Simulation summary

Within DFT-HSE06, Pb3O2(CO3) [Pnma] is found to have a computed minimum direct band gap of 3.34 eV and a computed E<sub>g</sub> (with SOC) of 3.22 eV.

Within DFT-r2SCAN, Hf<sub>17</sub>Pd<sub>17</sub>Sn<sub>16</sub>H<sub>4</sub> [I-4] is found to have a computed minimum direct band gap of 0.62 eV.

NaLiMn<sub>2</sub>Cl<sub>6</sub> [P2<sub>1</sub>2<sub>1</sub>2] was studied in DFT-HSE06, where its computed minimum direct band gap equals 5.40 eV.

Within DFT-HSE06, KSiH<sub>3</sub> [R3m] is found to have a computed minimum direct band gap of 3.87 eV.

Within DFT-HSE06, KTaSiO<sub>5</sub> [Pna2<sub>1</sub>] is found to have a computed minimum direct band gap of 5.79 eV.

Within DFT-HSE06, NaCdOF [P4/nmm] is found to have a computed minimum direct band gap of 3.52 eV.

SnS2 [I-42d] was studied in r2SCAN+rVV10, where its computed minimum direct band gap equals 2.14 eV. When SnS2 (P-3m1) is measured, the smallest direct gap is 2.88 eV (optical measurement).

Ac4BiO4Br [C2/m] was studied in r2SCANh, where its computed minimum direct band gap equals 0.44 eV and its ρ equals 8.44 g/cc.

Within r2SCAN+U, FePO<sub>4</sub> [Cc] is found to have a computed minimum direct band gap of 3.16 eV.

CuNi<sub>2</sub>F<sub>6</sub> [P4<sub>2</sub>/mnm] was studied in DFT-HSE06, where its computed minimum direct band gap equals 4.08 eV.

Within r2SCAN+rVV10, BaSrSnSeS<sub>3</sub> [Ama2] is found to have a computed minimum direct band gap of 2.92 eV.

Within DFT-HSE06, BaGa2SiS6 [P1] is found to have a computed minimum direct band gap of 3.89 eV. In experiments on BaGa2SiS6 (alloy, R3), the band gap is 3.75 eV.

Within DFT-r2SCAN, MgInAlF<sub>6</sub> [Imma] (NM calculation) is found to have a computed minimum direct band gap of 4.31 eV.

Ra2PdZrO6 [R3m] was studied in DFT-HSE06, where its computed minimum direct band gap equals 3.59 eV.

Within DFT-HSE06, KTlTe<sub>2</sub> [I4/mcm] is found to have a computed minimum direct band gap of 1.14 eV, a ρ of 5.75 g/cc and an energy above the convex hull of competing phases of 9 meV/atom.

TlGaO<sub>3</sub> [P6<sub>3</sub>/mmc] was studied in DFT-r2SCAN, where its computed minimum direct band gap equals 1.01 eV.

cotunnite-type TaON was studied in DFT-r2SCAN, where its computed minimum direct band gap equals 0.46 eV. When TaON (C2/m) is measured, the smallest direct gap is 2.59 eV (powder, optical).

Within HSEsol, Cs<sub>2</sub>PdCl<sub>4</sub> [P4/mmm] is found to have a computed minimum direct band gap of 3.45 eV, a ρ of 3.36 g/cc and an energy above the convex hull of competing phases of -43 meV/atom. Experimentally, it has a density of 3.39 g/cm³ (tetragonal).

Within DFT-HSE06, stannite-type CuMn<sub>2</sub>InSe<sub>4</sub> is found to have a computed minimum direct band gap of 1.90 eV.

Ge2TeSe [R-3m] was studied in HSE06+D3, where its computed minimum direct band gap equals 0.33 eV, its ρ equals 6.31 g/cc and its energy above the convex hull of competing phases equals 43 meV/atom.

CsZnP [P-6m2] was studied in DFT-HSE06, where its computed minimum direct band gap equals 1.57 eV.

KSrTaO<sub>4</sub> [I4mm] was studied in DFT-HSE06, where its computed minimum direct band gap equals 3.81 eV.

LuInO2 [R3m] was studied in DFT-HSE06, where its computed minimum direct band gap equals 1.45 eV.

Within r2SCAN+rVV10, CaSnSe<sub>2</sub> [I4<sub>1</sub>/amd] is found to have a computed minimum direct band gap of 0.78 eV.

Within DFT-HSE06, LiGaGe-type LiZnSb is found to have a computed minimum direct band gap of 1.06 eV.

Pb(OH)Br [R3m] was studied in DFT-r2SCAN, where its computed minimum direct band gap equals 3.58 eV.

Within DFT-HSE06, SnSO<sub>4</sub> [Pnma] is found to have a computed minimum direct band gap of 5.38 eV and a ρ of 3.44 g/cc. Measurements on SnSO4 (orthorhombic, Pnma) find a density of 4.15 g/cm³ (298 K).

Within DFT-HSE06, Rb<sub>2</sub>Mg<sub>2</sub>BiSb [P4mm] is found to have a computed minimum direct band gap of 1.42 eV.

TlClO<sub>2</sub> [P-42<sub>1</sub>m] was studied in DFT-HSE06, where its computed minimum direct band gap equals 3.49 eV.

Within r2SCAN+rVV10, ThTe<sub>2</sub> [P4/nmm] is found to have a computed minimum direct band gap of 0.31 eV.

BeInAlTe<sub>4</sub> [I-4] was studied in DFT-HSE06, where its computed minimum direct band gap equals 2.25 eV, its ρ equals 5.14 g/cc and its energy above the convex hull of competing phases equals 7 meV/atom.

IrTeI [P3m1] was studied in DFT-HSE06, where its computed minimum direct band gap equals 1.79 eV.